Formula; Symmetry; Case; measured; Theory; Remark; Result
Sr2BiAs2; P4/mbm; -; -; r2SCAN+rVV10; -; ΔH_f -0.98 eV/atom
bismuth metaphosphate; C222_1; electrons in the conduction band; -; HSE06 + SOC; -; "S (300 K, doping 1e+18 cm⁻³) -668 μV/K; S (300 K, doping 1e+19 cm⁻³) -470 μV/K; S (300 K, doping 1e+20 cm⁻³) -275 μV/K; S (300 K, doping 1e+21 cm⁻³) -102 μV/K"
Ta2Ge3; I4/mmm; -; -; DFT (LDA); -; calculated E_g 0.00 eV
iridium in aluminum at 850 K; -; -; -; DFT-r2SCAN; -; "Gibbs free energy of grain boundary segregation -0.657 eV; lowest site segregation energy ΔE_seg -0.826 eV; volume increase per atom of solute in solid solution -7.568 Å³"
cubic indium nitride; -; electrons in the conduction band; -; HSE06 + SOC; -; "maximum power factor divided by relaxation time at 300 K 0.83 ×10¹⁰ W/(m K² s); maximum power factor divided by relaxation time at 600 K 2.4 ×10¹⁰ W/(m K² s); maximum power factor divided by relaxation time at 900 K 4.5 ×10¹⁰ W/(m K² s)"
Hg2MnBr6; P-31m; -; -; r2SCAN+rVV10; -; "interlayer sliding barrier 1.23 meV Å⁻²; interlayer sliding barrier (at the harder gap if there are two) 1.23 meV Å⁻²"
lanthanum yttrium sulfide; P2_1/m; -; -; DFT-r2SCAN; without LO-TO splitting; highest phonon wavenumber at q = 0 (without LO–TO splitting) 346 cm^-1
potassium niobate; Pm-3m; -; KNbO3 (orthorhombic perovskite, Amm2): formation enthalpy = -1336 kJ/mol (powder, 298 K, oxide melt solution calorimetry with thermochemical cycle); DFT-PBEsol; -; ΔH_f -2.62 eV/atom
RbPu2F8; C2/m; -; -; r2SCAN+U; -; magnetic moment on the plutonium atom 4.02 μ_B
RbCeMgCl6; P-31c; -; -; DFT-HSE06; -; calculated minimum direct energy gap 4.85 eV
SrTiO3; P21/m; -; SrTiO3 (cubic perovskite, Pm-3m): highest zone-centre phonon = 546 cm⁻¹ (earlier experimental reports); DFT-r2SCAN; without LO-TO splitting; highest phonon wavenumber at q = 0 (without LO–TO splitting) 841 cm^-1
BSeF; R3m; -; -; r2SCAN+rVV10; without LO-TO splitting; highest phonon wavenumber at q = 0 (without LO–TO splitting) 1229 cm^-1
WO(PO4); Fddd; -; -; r2SCAN+U shifted to the HSE06 gap; -; "refractive index extrapolated to infinite wavelength 2.11; electronic dielectric constant 4.43; n(589 nm) 2.08; optical birefringence (λ → ∞) 0.237; optical anisotropy Δn (589 nm) 0.099; absorption threshold for vertical transitions at α = 1 μm⁻¹ 1.29 eV"
SrCaMg2Cu4; P4/mmm; superlattice with a 1 + 1 repeat; -; DFT (LDA); -; N(E) within ~0.4 eV of E_F 0.434 states/eV per atom
BiSb3O9; P21/m; Ni on Sb's site, site 4f at 0.47 0.01 0.7; -; r2SCAN with HSE06 band edges; -; "number of unpaired electrons (q = +3) 2; number of unpaired electrons (q = +2) 1; number of unpaired electrons (q = 0) 1; number of unpaired electrons (q = -2) 3; number of unpaired electrons (q = -3) 2"
Sc16O15; R-3m; -; -; DFT-r2SCAN; -; ΔH_f -3.02 eV/atom